{"compound": "MgLuCu₂", "space_group": "Fm3̄m", "method": "DFT-r2SCAN", "softest optical mode frequency at q = 0 (negative if unstable) [cm-1]": 86.25}
{"compound": "Sr₂PtAu₃Al₄", "space_group": "P4̄m2", "method": "DFT-r2SCAN", "real part of the dielectric function at 633 nm": -11, "imaginary part of the dielectric constant at a wavelength of 633 nm": 15}
{"compound": "LiSrAs", "space_group": "P6̄m2", "method": "PET-OMat-S (machine-learned potential)", "softest optical mode frequency at q = 0 (negative if unstable) [cm-1]": 83.46}
{"compound": "AgTiO(AsO₄)", "space_group": "C2/c", "system": "(111̄)-oriented surface, O termination above Ti, from the bulk band edges", "method": "DFT-HSE06", "surface electron affinity [eV]": 4.00}
{"compound": "CuMnS₂", "space_group": "Pna2₁", "system": "(010)-oriented surface", "method": "DFT-r2SCAN", "work function [eV]": 5.85}
{"compound": "α-CsHF2", "space_group": "I4/mcm", "method": "DFT-r2SCAN", "frequency of the most intense IR-active phonon [cm-1]": 1343, "IR intensity of the most intense mode [km/mol]": 3623, "sum of infrared (IR) band intensities [km/mol]": 5216, "highest polar longitudinal optical phonon frequency [cm-1]": 1602}
{"compound": "MgNiP₂O₇", "space_group": "P1", "method": "r2SCAN+U", "bulk modulus [GPa]": 119}
{"compound": "Sr2YBiO2Te3", "space_group": "Cm", "method": "mTASK", "calculated E_g (direct) [eV]": 3.071}
{"compound": "Hf4NbSn3", "space_group": "I4/mcm", "method": "DFT-r2SCAN", "formation energy [eV/atom]": -0.40}
{"compound": "HfV₂Al₄", "space_group": "I4/mmm", "method": "DFT-r2SCAN", "net magnetic moment μ [μ_B/atom]": 0.00}
{"compound": "LiNbBr6", "space_group": "R-3", "method": "r2SCAN+rVV10 shifted to the HSE06 gap", "long-wavelength limit of the optical refractive index n_∞": 2.46, "high-frequency dielectric constant": 6.08, "index of refraction at 589 nm": 3.12, "double refraction at long wavelengths": 0.065, "birefringence at 589 nm": 0.207, "E_onset (direct absorption, α = 1/μm) [eV]": 2.19}
{"compound": "NbIrSi", "space_group": "F4̄3m", "method": "DFT-PBEsol", "average volume per atom [A^3/atom]": 17.0, "measured": "NbIrSi (Pnma): volume = 14.76 Å³/atom (diffraction)"}